First-principles data

Within r2SCAN, MgAgGa (I4mm) is found to have a real part of the dielectric function at 633 nm of -8.4 and an optical dielectric constant (imaginary part, 633 nm) of 23.

Within r²SCAN, from the Fermi surface, ScMo (Pm-3m) is found to have a mean free-carrier plasma frequency ωpl of 5.93 eV.

Within r²SCAN+rVV10, MgUCl6 (C2/m) is found to have an energy above hull (E_hull) of 57 meV/atom, an atomisation energy per atom of 4.12 eV/atom and a D_calc of 3.72 g/cm³.

Within r2SCAN, RhPd3Si4 (Pm) is found to have a density of states at the Fermi level of 0.22 per eV per atom.

Within r2SCAN, hexalithium disilicate (P-421m) is found to have a D_calc of 2.44 g/cm³, a formation energy ΔEcp relative to the most competing phases of 16 meV/atom and an atomisation energy per atom of 5.19 eV/atom.

Zn3SeTe2 (P63mc) was studied in PBEsol, where its E_f equals -0.46 eV/atom.

SrIrAs (I41md) was studied in r2SCAN, where its real part of the dielectric function at 633 nm equals 1.2 and its optical dielectric constant (imaginary part, 633 nm) equals 14.

Within r2SCAN, Rh2NiAl (P4/mmm) is found to have a hyperbolic window width of 0.00 eV and an average imaginary part of the interband relative permittivity (800–2500 nm) of 55.

CrFe6Ge (Pm-3) was studied in r2SCAN, where its lightness (L*) equals 83, its a* equals 0.00, its b* equals 4 and its CIELAB chroma C* equals 4.

Within r²SCAN+rVV10, SrSn2Sb2 (P-3m1) is found to have a D_calc of 5.53 g/cm³, an atomisation energy per atom of 3.34 eV/atom and a density of states at the Fermi energy of 0.049 per eV per atom.

Cd4HgSSe4 (R3m) (+1.6% biaxial strain in (0001), no Poisson relaxation) was studied in Stillinger-Weber (force field), where its frequency of the lowest Γ-point optical mode (negative values denote imaginary frequencies) equals 36.51 cm-1.

Within r²SCAN+U, BaYb2CoO5 (Pnma) is found to have an electron m* (∥ c) of 7.7 m₀ and an electron m* (∥ b) of 17 m₀.

ZrRu2 on AlGaN2(0001) was studied in r²SCAN with HSE06 band edges (remark: this method failed its lab check), where its electron injection barrier equals 0.95 eV and its hole injection barrier equals 3.23 eV.

Ni6GaAl3 (P21/m) was studied in r2SCAN, where its average Ni Bader charge equals -1.01 e, its average Ga Bader charge equals 0.31 e and its average Al Bader charge equals 1.93 e.

Within PBEsol, the (010) surface of Pd2B (Pnnm) (5.1 Å film) is found to have a surface energy σ of 1.91 J/m2.

Within r²SCAN+U, Ba4Bi3FeO12 (Im-3m) is found to have a free-carrier plasma frequency of 2.35 eV, an rms electron group velocity at EF of 5.46 ×10⁵ m/s, a ρ·λ of 51.8 ×10⁻¹⁶ Ω m² and a transport spin polarisation of 13 %.

CuBS2 (P21) was studied in r2SCAN, where its constant-volume specific heat (Cv, 298 K) equals 0.570 J/(g K).

Within SevenNet-l3i5 (machine-learned potential), TiGeO4 (I-4m2) (under biaxial strain of -3.6% in the (110) plane) is found to have a frequency of the lowest Γ-point optical mode (negative values denote imaginary frequencies) of 147.5 cm-1.

Ca2InSn (P4/mmm) was studied in r2SCAN, where its real part of the dielectric function at 633 nm equals -11 and its optical dielectric constant (imaginary part, 633 nm) equals 9.8.

fcc copper was studied in r2SCAN (remark: metallic, and in good metals electrons carry most of the heat), where its electronic thermal conductivity κe at 300 K estimated using the Wiedemann-Franz law equals 430 W/m-K, its bulk-to-shear modulus ratio equals 2.84, its longitudinal wave velocity equals 5.10 km/s, its shear sound velocity equals 2.50 km/s, its average sound velocity equals 2.80 km/s, its Debye characteristic temperature equals 371 K and its minimal lattice thermal conductivity (k_min) equals 1.1 W/m-K. Experiment gives Cu (Fm-3m) a longitudinal speed of sound of 5.01 km/s (approximate), a transverse speed of sound of 2.33 km/s (293 K, ultrasonic), a mean speed of sound of 2.612 km/s (Debye average of CRC Handbook measured speeds) and a Debye temperature of 343 K (compiled low-temperature limit).

ZnV3O7 (P-1) was studied in r²SCAN+U, where its bulk-to-shear modulus ratio equals 2.35, its longitudinal wave velocity equals 5.58 km/s, its shear sound velocity equals 2.90 km/s, its average sound velocity equals 3.25 km/s, its Debye characteristic temperature equals 431 K and its minimal lattice thermal conductivity (k_min) equals 1.3 W/m-K.

Holes in wurtzite beryllium sulphide was studied in r²SCAN + SOC, where its 900 K Seebeck coefficient when doped to 1e+18 carriers per cubic centimeter equals 703 μV K⁻¹, its 900 K Seebeck coefficient when doped to 1e+19 carriers per cubic centimeter equals 505 μV K⁻¹, its 900 K Seebeck coefficient when doped to 1e+20 carriers per cubic centimeter equals 311 μV K⁻¹ and its 900 K Seebeck coefficient when doped to 1e+21 carriers per cubic centimeter equals 142 μV K⁻¹.

Ti2MoSn (P4/mmm) was studied in HSE06, where its elastic constant C13 equals 109.3 GPa, its elastic constant C33 equals 242.6 GPa, its elastic constant C44 equals 79.65 GPa, its ν (Hill average) equals 0.310, its longitudinal wave velocity of the polycrystalline aggregate equals 5.712 km/s and its shear sound speed (polycrystalline) equals 2.999 km/s.

Within r²SCAN+rVV10, the (332) surface plane of Nd3Au3Bi4 (I-43d) (remark: may be polar) is found to have a surface energy σ of 1.08 J/m2.